Computed values

MnBO3 (space group P-1)
functional: r²SCAN+U
mean atomic volume: 9.1 Å3/atom

L12 Ni3Sn (space group Pm-3m)
functional: DFT-r2SCAN
mean atomic volume: 12.5 Å3/atom
lab value: volume = 13.03 Å³/atom (diffraction)

Hf6MnAs2 (space group P-62m)
functional: DFT-PBEsol
mean atomic volume: 18.3 Å3/atom

ErNiB4 (space group I4/mmm)
functional: DFT-r2SCAN
mean atomic volume: 9.8 Å3/atom
lab value: volume = 9.97 Å³/atom (diffraction)

MgMnSn (space group P4/nmm)
functional: DFT-r2SCAN
mean atomic volume: 21.2 Å3/atom

Sr2CdZnO2Se2 (space group P3m1)
functional: DFT-r2SCAN
mean atomic volume: 21.9 Å3/atom

IrPd2Zn3Ga3 (space group P-62m)
functional: DFT-r2SCAN
mean atomic volume: 14.8 Å3/atom

Sc2ZnS (space group Cmcm)
functional: DFT-r2SCAN
mean atomic volume: 18.6 Å3/atom

Ca3EuV4O12 (space group Pm)
functional: r²SCAN+U
mean atomic volume: 10.9 Å3/atom

PtSc6N4 (space group I4/mmm)
functional: DFT-r2SCAN
mean atomic volume: 13.6 Å3/atom

Sc5BiSe4 (space group Immm)
functional: DFT-PBEsol
mean atomic volume: 20.9 Å3/atom

SrCa3S4 (space group P4/mmm)
functional: vdW-DF
mean atomic volume: 25.5 Å3/atom

MgCd2Te3 (space group P3m1)
functional: DFT-r2SCAN
mean atomic volume: 34.7 Å3/atom

In3AlP3As (space group Amm2)
functional: DFT-r2SCAN
mean atomic volume: 25.0 Å3/atom

Pt4NiPd3Si4 (space group I-42m)
functional: PET-OMat-S (machine-learned potential)
mean atomic volume: 14.4 Å3/atom

BaCaCd4As4 (space group Cmmm)
functional: DFT-PBEsol
mean atomic volume: 24.4 Å3/atom